AcAgSb$_{2}$ (P4/nmm, No. 129) was studied in r2SCAN+rVV10, where its volume equals 28 Å³ per atom.
Within DFT (r2SCAN), InTaN2 (I-42d) is found to have a total magnetic moment per atom of 0.0 μB/atom.
Ni6SnGe3Si2 (Pmn21) was studied in DFT (r2SCAN), where its calculated band gap E$_{g}$ equals 0.0 eV.
Gd$_{4}$NH$_{4}$ (P$\bar{3}$m1, No. 164) was studied in DFT (r2SCAN), where its shear modulus equals 33.3 GPa and its Young modulus equals 87 GPa.
rocksalt LiH (at 20 GPa) was studied in DFT-PBEsol, where its K$_{0}$ equals 98 GPa. Experiment gives LiH (Fm-3m) at ambient pressure a bulk modulus of 31.95 GPa (single crystal, 298 K, natural Li isotopes, adiabatic).
Within r2SCAN+rVV10, Cs2NiCl6 (Fm-3m) is found to have a volume of 28 Å³ per atom.
Within DFT (r2SCAN), Pd (Fm$\bar{3}$m, No. 225) is found to have a single-crystal elastic constant C44 of 62.35 GPa, a polarization-averaged intraband plasma energy of 7.289 eV, a (ρλ)_avg over directions of 4.479 10⁻¹⁶ Ω m², a ν$_{H}$ of 0.399, a longitudinal wave velocity of the polycrystalline aggregate of 4.484 km/s and a transverse wave speed c$_{T}$ in a polycrystalline solid of 1.836 km/s. In experiments on Pd (Fm-3m), the C44 is 71.7 GPa (single crystal), the plasma energy is 6.5 eV (crystalline, Drude range up to 0.16 eV, damping 0.16 eV, optical), the Poisson's ratio is 0.39 (fcc, 298 K, annealed), the longitudinal speed of sound is 4540 m/s (fcc, 293 K) and the transverse speed of sound is 1932 m/s (polycrystal, 293 K).
scheelite SrWO4 (I41/a) was studied in GLLB-SC, where its calculated band gap E$_{g}$ equals 6.8 eV.
Within r2SCAN+U, β-B2O3 (Cmc21) is found to have a K$_{0}$ of 174 GPa. Measurements on it find a bulk modulus of 169.9 GPa (XRD equation of state).
Rb$_{4}$MnSe$_{3}$ (Cc, No. 9) was studied in DFT-PBE, where its maximum on-site magnetic moment equals 4.07 μ_B, its spontaneous magnetization equals 0.00 T and its energy by which FM order is favored over the best competing order equals -3 meV per magnetic atom.
Bi2GeI2 (R-3m) was studied in optB86b-vdW, where its volume equals 37 Å³ per atom.
Hf$_{2}$BiS (P$\bar{3}$m1, No. 164) was studied in r2SCAN+rVV10, where its formation energy equals -0.9 eV per atom.
Ga2AlP3 (P3m1) was studied in hybrid DFT (HSE06), where its calculated band gap E$_{g}$ equals 2.3 eV.
ScBiAl2O6 (P4/mmm) was studied in DFT-PBEsol (remark: doubtful), where its reciprocal of the direction-averaged inverse hole effective mass equals 0.950 mₑ.
Within PBE+D3(BJ), WS$_{2}$ (P6$_{3}$/mmc, No. 194) (biaxially strained by +2% in the (0001) plane) is found to have a low-frequency dielectric constant of 12.
Within DFT (r2SCAN), ScW2 (Fd-3m) is found to have a formation energy of 0.1 eV per atom.
Within rev-vdW-DF2, a free-standing 2D crystal of WSe$_{2}$ (bilayer, parallel stacking, Se over W) is found to have a bilayer E$_{bind}$ per unit area of 0.330 J m⁻².
GaAlN$_{2}$ (R3m, No. 160) (under uniaxial strain of +1% in the [1$\bar{1}$00] direction) was studied in DFT-PBE, where its strain energy per atom equals 0.980 meV atom⁻¹ and its uniaxial stress (tension positive) equals 2.892 GPa.
Within r2SCAN, for the best-conducting or the mean polarisation, Nb$_{13}$Pt$_{3}$ (Fm$\bar{3}$, No. 202) (wavelength: 633, thickness: 10) is found to have a first plasmon energy E$_{p}$ (best-conducting or mean polarisation) of 22.47 eV.
Within hybrid DFT (HSE06), Ba$_{2}$PbWO$_{6}$ (R$\bar{3}$, No. 148) is found to have a calculated band gap E$_{g}$ of 3.1 eV.
A (041)-oriented surface of La$_{2}$Ni$_{2}$In (Cmmm, No. 65) (without spin polarization) was studied in DFT (r2SCAN), where its vacuum work function equals 2.9 eV.
Within DFT (r2SCAN), Ba2BiNbO6 (R-3) is found to have a formation energy of -2.7 eV per atom.
A15 V3Au (Pm-3n) was studied in DFT (r2SCAN), where its shear modulus equals 81 GPa.
Ba$_{4}$Sb$_{2}$O (P4/nmm, No. 129) was studied in DFT (r2SCAN), where its calculated density equals 5.24 g/cm^3 and its cohesive energy per atom equals 4.08 eV per atom.